Calculated properties

- Rb₃TlTe₄ (Immm): r2SCAN+rVV10 shifted to the HSE06 gap RI (long-wavelength limit) 2.61, optical dielectric constant 6.83, long-wavelength refractive-index anisotropy 1.221, double refraction for 589 nm light 3.725, optical absorption edge at 1 μm⁻¹ (direct transitions only) 0.85 eV
- TiMn₂Al₅ (I4/mmm): r²SCAN ρ 4.18 g cm⁻³, energy relative to competing phases -8 meV atom⁻¹, cohesive energy (E_coh) 4.03 eV/atom, density of states at the Fermi level 0.28 per eV per atom
- Tl₉GdTe₆ (I4/m): r2SCAN+rVV10 ratio of bulk modulus to shear modulus 1.91, longitudinal wave speed cL 2.42 km/s, transverse wave speed cT 1.34 km/s, Debye-averaged speed of sound 1.50 km/s, Debye temperature TD 140 K, lower limit of lattice thermal conductivity 0.28 W/m·K
- C₂HgN₂Te₂ (C2/m): LDA (remark: doubtful: it includes the strain energy of another functional's geometry) ΔEf 0.57 eV/atom
- Rb₄ClBr₃ (Pm3̄m), +2.4% uniaxial strain along [110], other dimensions held: PBEsol+D3(BJ) wavenumber of the lowest-lying optical phonon at the Brillouin zone centre (negative if imaginary) 25.60 1/cm
- Li2UMo2O10 (P-1): r²SCAN Vzz at the Mo nucleus 2.86 ×10²¹ V/m², asymmetry parameter of the electric field gradient at Mo 0.97, size of the Mo NMR quadrupolar coupling CQ 1.52 MHz, highest ν_NQR(Mo) 0.405 MHz
- IrAlF₆ (R3̄): HSE06 wavenumber of the lowest-lying optical phonon at the Brillouin zone centre (negative if imaginary) 141.9 1/cm
- MnNiPdAu (I4̄m2): r²SCAN unsigned on-site spin magnetic moment (Mn, w/ SOC) 4.06 Bohr magnetons, unsigned on-site spin magnetic moment (Ni, w/ SOC) 0.74 Bohr magnetons
- CaCu₃MnRu₃O₁₂ (R3̄): r²SCAN bulk modulus B0 235 GPa
- KLi₂Sc₃S₆ (C2/m): HSE06 computed direct gap Eg^dir 2.87 eV, bandgap calculated with spin–orbit coupling (SOC) 2.66 eV
- AgI(100) [F4̄3m] grown on Mg₂NF(001) [I4₁/amd]: r2SCAN+rVV10 work of separation per unit area 0.603 J/m^2, closest atomic contact across the interface 2.23 Å, potential step due to the interface dipole 1.24 eV
- La₅MgSn₃ (P6₃/mcm): r²SCAN volume 31.9 Å3/atom
- SrPdAl₉ (P6₃/mmc): r²SCAN average Bader volume per Sr atom 19.7 Å3, average Bader volume per Pd atom 34.0 Å3, average Bader volume per Al atom 16.9 Å3
- zinc-blende InP: RPBE volume 27.2 Å3/atom [lab value: volume = 25.03 Å³/atom (diffraction)]
- C₄H₆AgN₃O₃S (P1̄), n-type conduction: r2SCAN + SOC Seebeck coefficient at 900 K and a carrier concentration of 1e+18 cm⁻³ -703 μV/K, Seebeck coefficient at 900 K and a carrier concentration of 1e+19 cm⁻³ -505 μV/K, Seebeck coefficient at 900 K and a carrier concentration of 1e+20 cm⁻³ -306 μV/K, Seebeck coefficient at 900 K and a carrier concentration of 1e+21 cm⁻³ -106 μV/K
- Bi₃ScS₆ (R3̄): r2SCAN+rVV10 and r2SCAN Frohlich constant for electrons 1.15, binding energy of the electron polaron 36 meV, electron polaron mass 0.63 m_0, mean polar LO phonon energy 31 meV
- NiPtF₆ (P3̄1c): r2SCAN+U ratio of bulk modulus to shear modulus 1.92, longitudinal wave speed cL 4.12 km/s, transverse wave speed cT 2.29 km/s, Debye-averaged speed of sound 2.55 km/s, Debye temperature TD 334 K, lower limit of lattice thermal conductivity 0.94 W/m·K
- CaZn3Si2 (C2/m): r²SCAN calcium 3d density of states at the Fermi energy per eV per calcium atom 0.23, zinc 3d density of states at the Fermi energy per eV per zinc atom 0.008, silicon 3p density of states at the Fermi energy per eV per silicon atom 0.18
- Cd2Sn2SbAs3 (C2), holes: r2SCAN + SOC (remark: The undoped crystal's own electrons and holes change the coefficient by 10 μV/K or more up to 10¹⁹ per cm³ at 300 K, up to 10¹⁹ at 600 K and up to 10²⁰ at 900 K, and the second set's often at heavier doping and lower temperature too. Those values, of which some even have their sign reversed, hang on the gap, and on giving electrons and holes the same relaxation time. r2SCAN usually makes a gap too narrow. HSE06 gives these bands a gap of 0.11 eV) Seebeck coefficient at 600 K and a carrier concentration of 1e+18 cm⁻³ -44 μV/K, Seebeck coefficient at 600 K and a carrier concentration of 1e+19 cm⁻³ 120 μV/K, Seebeck coefficient at 600 K and a carrier concentration of 1e+20 cm⁻³ 166 μV/K, Seebeck coefficient at 600 K and a carrier concentration of 1e+21 cm⁻³ 69 μV/K
- V (Fddd): r²SCAN volume-specific absorption cross-section σ_abs/V of a small sphere in H₂O (400–700 nm) 10 μm²/μm³, volume-specific absorption cross-section σ_abs/V of a small sphere in H₂O (700–1350 nm) 4.1 μm²/μm³
- InAlO₂ (R3̄m), at 600 K: r²SCAN (remark: These force constants put the top of the spectrum at 704 cm⁻¹, where frozen waves give 798, so the fit is doubtful; metallic, and in good metals electrons carry most of the heat; the lattice part leaves out scattering by electrons, so may be too high) κL along a in a single 100 nm grain 14 W/m·K, κL ∥ b (within one 100 nm grain) 14 W/m·K, c-axis lattice thermal conductivity of a single 100 nm grain 4.2 W/m·K
- wolframite-type MgWO₄ (P2/c), neutral Mg vacancy defect, Mg-rich: r²SCAN ΔM_tot 0.0 Bohr magnetons
- Pnma ZrPtGe(001) on Pm-3m SrZrO3(100): r2SCAN+rVV10 with HSE06 band edges (remark: this method failed a lab check: a barrier's change between two metals on one substrate) Schottky barrier to the conduction band 1.87 eV, Schottky barrier to the valence band 2.98 eV
- SmPd₄Au₅ (P4/m): r²SCAN (remark: 4f levels left out) computed VBM–CBM gap 0.00 eV
- TaRh₃–GaN(0001) interface: r2SCAN with HSE06 band edges (remark: this method failed its lab check) Schottky barrier to the conduction band 1.54 eV, Schottky barrier to the valence band 1.61 eV
- Ni₄AuAl₃ (P4/mmm): r²SCAN volume 12.3 Å3/atom
- BaNi2Cu (R-3m): r²SCAN n(Ba 5p) per atom summed over filled states 6.0, DOS-weighted average of E − EF over occupied Ba 5p states -13.82 eV, n(Ni 3d) per atom summed over filled states 9.0, DOS-weighted average of E − EF over occupied Ni 3d states -1.56 eV, n(Cu 3d) per atom summed over filled states 9.8, DOS-weighted average of E − EF over occupied Cu 3d states -2.98 eV
- AuLiCu₂ (P4/mmm): HSE06 C13 84.54 GPa, C33 137.8 GPa, C44 51.43 GPa, Hill-averaged Poisson ratio 0.330, isotropic aggregate VP 3.740 km/s, vt (polycrystal) 1.883 km/s
- Ce₂Sc₂Si₂O (I4/mmm): r²SCAN magnetic moment on the cerium atom 1.13 Bohr magnetons, magnetic moment on the silicon atom -0.05 Bohr magnetons
- cubic TiC: HSE06+D3 C33 623 GPa, C44 212 GPa, C66 212 GPa [lab value: C44 = 177 GPa (single crystal)]
- RuP₃O₉ (P2₁/c): HSE06 optical dielectric constant 2.55, refraction index 1.60, birefringence δ 0.053, sub-bandgap reflectance 0.053, electronic polarizability 15.9 Å³ per formula unit
- Ni₂Fe₁₀O₁₅(SeO₃)₂ (R3̄c): r2SCAN+U+rVV10 bulk modulus B0 153 GPa